| crystal | space group | case | theory | remark | result | measured |
|---|---|---|---|---|---|---|
| Ca₄Au₃Ge | #25 | - | r2SCAN meta-GGA | - | reflectivity (450 nm) 38 %; reflectivity (550 nm) 47 %; reflectivity (633 nm) 54 %; reflectivity (650 nm) 55 % | - |
| YAuO₃ | #11 | at 300 K | r2SCAN meta-GGA | - | κL 15 W/(m K); lattice thermal conductivity without isotope scattering 15 W/(m K); phonon thermal conductivity for a grain size of 100 nm 9.0 W/(m K); thermal diffusivity α (lattice only) 5.9 mm²/s; isochoric heat capacity per unit volume 2.53 MJ/(m³ K); heat-capacity-weighted anharmonic linewidth (% of frequency) 1.2 | - |
| RbO(001) on ZnTe(100), fit 2 | - | - | r2SCAN+rVV10 with HSE06 band edges | - | Ev(film) - Ev(substrate) 1.15 eV; Ec(film) - Ec(substrate) 2.61 eV | - |
| C₁₀H₆O₂S₂ | #14 | - | r2SCAN+rVV10 | - | average volume per atom 11.1 Å3/atom | volume 11.78 Å³/atom (173 K, diffraction) |
| C₁₂H₂₁F₂NO₃S | #4 | - | r2SCAN+rVV10 | - | formation energy from the elements -0.35 eV/atom | - |
| Y2Au4Ga5 | Fmmm | - | r2SCAN meta-GGA | - | DOS at EF with SOC 0.31 per eV per atom | - |
| Rb₂Ag₂PaTe₄ | #12 | - | r2SCAN+rVV10 | - | band center ε_5f − E_VBM of occupied Pa states -0.66 eV; 5s-projected electron count per Te site in the occupied bands 1.7; band center ε_5s − E_VBM of occupied Te states -11.03 eV; 5p-projected electron count per Te site in the occupied bands 4.7; band center ε_5p − E_VBM of occupied Te states -2.52 eV | - |
| 1T-TaSe₂/1L PdSe₂ contact | - | - | r2SCAN+rVV10 | - | unrelaxed work of adhesion 0.289 J m-2; out-of-plane spacing between the 2D layer and the electrode 3.136 angstrom; WF of the contact 4.847 eV | - |
| Y₂HfO₅ | #63 | at 600 K | r2SCAN meta-GGA | - | 100 × F_cubic/F_harmonic at classical thermal displacements 20; four-phonon scattering as a percentage of all scattering of heat-carrying phonons 10; coherence contribution to lattice thermal conductivity in percent 11 | - |
| Ga₃BN₂P₂ | #6 | - | DFT (PBEsol) | - | DOS near EF (about ±0.2 eV) 0.183 states/eV per atom | - |
| copper germanate | #148 | at 600 K | r2SCAN meta-GGA | - | κL 1.8 W/(m K); lattice thermal conductivity without isotope scattering 1.8 W/(m K); phonon thermal conductivity for a grain size of 100 nm 1.5 W/(m K); thermal diffusivity α (lattice only) 0.79 mm²/s; isochoric heat capacity per unit volume 2.21 MJ/(m³ K); heat-capacity-weighted anharmonic linewidth (% of frequency) 4.1 | - |
| bixbyite indium oxide | #206 | silicon-for-indium substitution paired with a titanium-for-indium substitution | HSE06 hybrid DFT | - | spin magnetic moment in the +3 charge state 1 Bohr magnetons; spin magnetic moment in the +2 charge state 0 Bohr magnetons | - |
| full-Heusler Co₂MnAl | - | isolated Cu impurity | r2SCAN meta-GGA | it replaces Co | solution energy at the solubility limit -0.17 eV; solute relaxation volume 3.9 Å³ per solute atom; solute magnetic moment 0.1 Bohr magnetons | - |
| MgYPd₅AsP | #99 | - | r2SCAN-L | - | DOS near EF (about ±0.2 eV) 0.248 states/eV per atom | - |
| La₄RuGa₃ | #25 | - | r2SCAN meta-GGA | - | Js 0.027 T; DOS spin polarization at EF 0.0 % | - |
| AsTeSe | #12 | vacancy on the arsenic sublattice, in the growth that favours it most | r2SCAN+rVV10 with HSE06 band edges | further charges may be stable | ΔHf (EF = E_VBM + Eg/2) -0.01 eV | - |
| Y₄N₂Te₂Se | #12 | - | HSE06+SOC | - | undoped thermopower at 600 K with ∇T along the direction of best electrical conduction 219 uV/K; undoped thermopower at 900 K with ∇T along the direction of best electrical conduction 127 uV/K; intrinsic Seebeck coefficient along the second most conductive axis at 600 K 530 uV/K; intrinsic Seebeck coefficient along the second most conductive axis at 900 K 462 uV/K; intrinsic thermopower along the third most conductive direction at 600 K 596 uV/K; intrinsic thermopower along the third most conductive direction at 900 K 534 uV/K | - |
| Ta₂PdS₅ | #63 | - | r2SCAN+rVV10 | - | Pd 4d projected DOS at the Fermi level (states/eV per Pd atom) 0.063; Ta 5d projected DOS at the Fermi level (states/eV per Ta atom) 0.091; S 3p projected DOS at the Fermi level (states/eV per S atom) 0.024 | - |
| Ti₆PtIn | #200 | at 1.5 GPa | HSE06 hybrid DFT | - | DOS near EF (about ±0.2 eV) 0.596 states/eV per atom | - |
| Al₂AsP | #115 | vacancy on the aluminum sublattice | HSE06 hybrid DFT | - | (+3/+1) charge transition level above the VBM 0.59 eV; (+3/+1) charge transition level below the CBM 1.33 eV; (+1/-1) charge transition level above the VBM 1.08 eV; (+1/-1) charge transition level below the CBM 0.84 eV; (-1/-2) charge transition level above the VBM 1.19 eV; (-1/-2) charge transition level below the CBM 0.73 eV | - |
| Th4Sb3Te | Cmmm | - | r2SCAN meta-GGA | - | average volume per atom 32.2 Å3/atom | - |
| LiBaBi | #194 | - | r2SCAN+rVV10 | - | root-mean-square displacement of Li along one axis at 0 K 0.099 angstrom; root-mean-square displacement of Ba along one axis at 0 K 0.043 angstrom; root-mean-square displacement of Bi along one axis at 0 K 0.038 angstrom | - |
| Sr₅SnSe₆ | #12 | conduction electrons | r2SCAN+SOC | - | Seebeck coefficient at 900 K and a carrier concentration of 1e+18 cm⁻³ -635 uV/K; Seebeck coefficient at 900 K and a carrier concentration of 1e+19 cm⁻³ -438 uV/K; Seebeck coefficient at 900 K and a carrier concentration of 1e+20 cm⁻³ -244 uV/K; Seebeck coefficient at 900 K and a carrier concentration of 1e+21 cm⁻³ -77 uV/K | - |
| AgZnAl | Imm2 | - | r2SCAN meta-GGA | - | shortest Ag–Al bond length 2.70 angstrom; shortest Ag–Zn bond length 2.70 angstrom | - |
| Pt(001) on ZrO2(001) (baddeleyite structure) | - | - | r2SCAN+rVV10 with HSE06 band edges | - | Schottky barrier Φn 1.94 eV | - |
| MgBeGe2P4 | I-4 | +2% biaxial strain in the (110) plane | DFT (PBEsol) | - | energy difference ΔE with respect to the unstrained lattice 7.635 meV per atom; ⟨σ∥⟩ (tension positive) 3.081 GPa | - |
| cubic rubidium sulfide | - | - | vdW-DF3-opt2 | - | formation energy from the elements -1.10 eV/atom | formation enthalpy -83.2 kcal/mol (298 K) |
| Y2ZnGa9 | P4/mmm | - | r2SCAN meta-GGA | - | average volume per atom 18.5 Å3/atom | - |
| SiC₆N₄H₈F₆ | #65 | - | r2SCAN+rVV10 | - | E above hull 196 meV per atom; atomisation energy per atom 4.78 eV/atom; ρ 2.05 g/cm3 | - |
| Al₂SbP | #122 | - | strained cells' stresses (r2SCAN+rVV10) | - | longitudinal elastic modulus (AMSET input) 127 GPa | - |
| Ir₂ZrGa | #139 | - | r2SCAN meta-GGA | - | DOS at EF with SOC 0.25 per eV per atom | - |
| cubic diamond (carbon) | - | substitutional magnesium dopant paired with a substitutional oxygen dopant | HSE06 hybrid DFT | - | binding energy Eb for p-type limit, EF = Ev (positive means attraction) 3.87 eV; binding energy Eb for EF = Ev + Eg/2 (positive means attraction) 5.74 eV; binding energy Eb for n-type limit, EF = Ec (positive means attraction) 3.40 eV; binding energy Eb for neutral defects (positive means attraction) 5.80 eV | - |